Simulation summary

crystal	space group	case	method	remark	result	experiment
β-AlGaO3/β-Al0.75Ga1.25O3 on β-Al0.25Ga1.75O3(001)	-	-	a dielectric-dependent hybrid + SOC	this method failed a lab check: barrier for holes	VBO (β-AlGaO3 relative to β-Al0.75Ga1.25O3) -0.044 eV	-
K5AuAs2	R-3m	-	DFT (PBEsol)	-	atomic volume 31.3 A^3/atom	K5AuAs2 (P63/mmc): volume = 34.15 Å³/atom (diffraction)
NaLaTi2O6 (sodium lanthanum titanate)	P4/mmm	-	DFT (PBEsol)	-	a 3.851 angstrom; lattice parameter c 7.793 angstrom; crystallographic density Dx 5.082 g/cc; average nearest-neighbor distance ⟨dNN⟩ 2.077 angstrom	-
Nb4V2Ga3N3	C2/c	-	DFT (r2SCAN)	-	partial DOS of Nb 4d states at EF per eV and Nb atom 0.57; partial DOS of V 3d states at EF per eV and V atom 0.91; partial DOS of Ga 4s states at EF per eV and Ga atom 0.034; partial DOS of Ga 4p states at EF per eV and Ga atom 0.12; partial DOS of N 2p states at EF per eV and N atom 0.11	-
Ce2(CN2)N2	P-3m1	-	DFT (r2SCAN)	-	average self-force constant of Ce 242 N/m; average self-force constant of C 827 N/m; average self-force constant of N 310 N/m	-
U5Mo10B24	Pmmn	-	DFT (r2SCAN)	-	6d-projected electron count per U site in the occupied bands 2.7; U 6d-band center vs. EF (occupied states) -4.22 eV; 5f-projected electron count per U site in the occupied bands 2.9; U 5f-band center vs. EF (occupied states) -0.98 eV; 4d-projected electron count per Mo site in the occupied bands 5.1; Mo 4d-band center vs. EF (occupied states) -3.45 eV	-
Cs3LaI6	P42/m	-	r2SCAN+rVV10	-	energy spacing of the two uppermost valence bands 0.00 eV	-
PbNbO3	Pm-3m	neutral vacancy on the oxygen sublattice (VO), 40-atom cell, from the pure elements	DFT (PBEsol)	-	formation enthalpy 4.45 eV	-
Ag2GaGeS4	I-4	-	DFT (r2SCAN)	-	theoretical band-gap energy 0.00 eV	-
Ag3Mn2Br8	C2/m	-	r2SCAN+U+rVV10	-	electric field gradient Vzz at Mn -2.20 ×10²¹ V/m²; electric field gradient asymmetry η at the manganese nucleus 0.22; magnitude of CQ(Mn) 17.5 MHz; highest-frequency Mn NQR line 5.21 MHz	-
LiTi3Se6	P-3m1	-	r2SCAN+rVV10	-	intraband plasma frequency 2.00 eV; vF,rms 2.61 ×10⁵ m/s; ρ·λ 35.0 ×10⁻¹⁶ Ω m²; minimum plasma frequency 0.40 eV; largest principal value of ωp 2.43 eV; ρλ along the most favorable axis 23.7 ×10⁻¹⁶ Ω m²	-
CaLa2Si6	P6/mmm	-	DFT (r2SCAN)	-	resistivity × MFP, worst axis 22.2 ×10⁻¹⁶ Ω m²	-
MgAl2TiO6	R3	-	DFT (r2SCAN)	-	highest electromechanical coupling k² in the thickness-shear mode 2.8 %; largest effective transverse piezoelectric coefficient of a clamped film 1.01 C/m2; largest piezoelectric energy harvesting (PEH) figure of merit 8.2 GPa	-
LuCl3 (lutetium trichloride)	C2/m	-	r2SCAN+rVV10 shifted to the HSE06 gap	-	RI (λ = 589 nm, ⊥ ab plane) 1.77; n (E ∥ a, λ = 589 nm) 1.79; refractive index at 589 nm for light polarized along b 1.80	-
Fe3Co5	Imm2	-	r2SCAN + SOC	-	spin magnetization 2.34 T	-
Pm-3m NdB6(111) on top of I-42m Cu2ZnGeSe4(103)	-	-	r2SCAN+rVV10	-	shortest distance across the interface 2.08 angstrom; interface dipole -0.53 eV	-
Sr4Sb2S	Cmce	-	r2SCAN+rVV10	-	mean Sr Bader volume 22.4 Å³; mean Sb Bader volume 66.6 Å³; mean S Bader volume 31.8 Å³	-
Ba2AlAmO5	P21	-	DFT (r2SCAN)	-	electron effective mass along b 20 m_e; effective mass of electrons at an angle of 8° to [10−1] 31 m_e	-
SrZrTaIr2	I-4m2	-	DFT (r2SCAN)	-	CIELAB lightness L* 69; redness (a*) 5; b* value -3; CIELAB chroma C* 6	-
La2CoO5	P1	-	r2SCAN+U	-	energy separation to the next valence band of the same spin 0.01 eV	-
In2AlSb3	I-4m2	-	r2SCAN+rVV10 shifted to the HSE06 gap	-	long-wavelength refractive index 3.48; electronic contribution to the dielectric constant 12.1; n at 589 nm 4.72; optical anisotropy Δn in the long-wavelength limit 0.005; birefringence at 589 nm 0.034; direct optical absorption onset E_onset at 1 μm⁻¹ 1.07 eV	-
BaIrNiSi2	I-4m2	-	DFT (PBEsol)	-	bulk modulus B0 70 GPa	-
Li2NiP2	P4/mbm	-	DFT (r2SCAN)	-	C_abs/V of a small sphere in water (400–700 nm) 5.8 μm²/μm³; C_abs/V of a small sphere in water (700–1350 nm) 12 μm²/μm³	-
YLi5F8	I-4m2	-	DFT (PBEsol)	without LO-TO splitting	highest phonon wavenumber at q = 0 (without LO–TO splitting) 544 cm^-1	-